Simulation summary

We ran r2SCAN on monoclinic HfTiO4 [#12] and found that its mass per unit volume is 6.29 g/cc, its formation energy with respect to competing phases is 51 meV per atom and its E_coh per atom is 7.25 eV/atom. When HfTiO4 (Pbcn) is measured, the density is 7.21 g/cm³.

When tetragonal ScNiPtZn [#119] is calculated with r2SCAN, the occupation n_3d per Zn atom is 10 and the occupied Zn 3d band center relative to the Fermi level is -7.51 eV.

When Nowotny–Juza LiZnN is calculated with r2SCAN, the formation enthalpy is -0.39 eV/atom. Experimentally, it has a formation enthalpy of -137 kJ/mol, or -0.475 eV/atom (powder, high-temperature oxide melt drop solution calorimetry).

We ran r2SCAN on tetragonal MgAg5Ga [#123] and found that its plasma energy ħω_p is 7.73 eV, its square root of the mean-square Fermi velocity is 11.8 ×10⁵ m/s, its bulk resistivity × electron mean free path is 10.2 ×10⁻¹⁶ Ω m², its minimum plasma frequency is 7.49 eV, its ωp,max is 7.84 eV and its best-axis ρλ is 9.82 ×10⁻¹⁶ Ω m².

When the (111) surface of FeAs3O9 [Cc] is calculated with r2SCAN+U (remark: may be polar), the surface formation energy is 0.67 J/m^2.

We ran HSE06+D3 on 3R-MoS2 [#160] and found that its a is 3.136 Å, its lattice parameter c is 18.64 Å, its mass per unit volume is 5.024 g/cc, its nearest-neighbor distance averaged over all atoms is 2.381 Å, its distance from molybdenum to the closest atom in its first coordination shell is 2.381 Å and its distance from molybdenum to the furthest atom in its first coordination sphere is 2.381 Å. Experiment gives it a = 3.166 Å (3R-MoS2 type) and a density of 5.0098 g/cm³ (3R, single crystal).

We ran PBEsol on trigonal Sr2CaO3 [#164] (-0.5% equibiaxial strain in (0001)) and found that its lowest zone-center optical phonon frequency (negative if imaginary) is 99.92 cm-1, its lattice thermal conductivity (κxx + κyy + κzz)/3 at 300 K is 7.595 W/(m·K), its κ_lat ⊥ c at 300 K is 7.673 W/(m·K), its c-axis phonon thermal conductivity κph at T = 300 K is 7.439 W/(m·K) and its isotopically pure lattice thermal conductivity κ_pure at 300 K, averaged over x, y and z is 7.622 W/(m·K).

When C15H15Hf [P63/m] is calculated with r2SCAN+rVV10, the elastic stiffness constant C11 is 33.5 GPa, the elastic stiffness constant C12 is 8.6 GPa, the elastic stiffness constant C13 is 7.6 GPa, the elastic stiffness constant C33 is 24.2 GPa and the elastic stiffness constant C44 is 6.9 GPa.

We ran r2SCAN+rVV10 on monoclinic C10H18N2O7 [#7] and found that its electron band mass is 16.00 m_0.

When the point defect F_O in weberite Ca2Sb2O7 (Wyckoff site 8h, x = 0, y = 0.09, z = 0.27, growth conditions giving the lowest defect formation energy) is calculated with r2SCAN with HSE06 band edges, the defect formation energy of the +1 charge state for EF at the valence band edge is -2.40 eV and the defect formation energy of the -1 charge state for EF at the valence band edge is 4.26 eV.

We ran r2SCAN+rVV10 on the fcc Cu (100)/tetragonal BaWO4 (001) interface and found that its minimum atom–atom distance between film and substrate is 2.10 Å and its interface dipole potential step ΔV is 1.21 eV.

When Ga0.61Sn0.29Hf0.1Ox glass is calculated with r2SCAN+rVV10 (remark: a learned potential made the glass), the glass-limit thermal conductivity at 300 K from Cahill's formula is 1.0 W/(m·K), the κ_min (Cahill-Pohl, high-T limit) is 1.2 W/(m·K), the longitudinal elastic wave speed is 5.50 km s⁻¹ and the shear wave velocity is 2.87 km s⁻¹.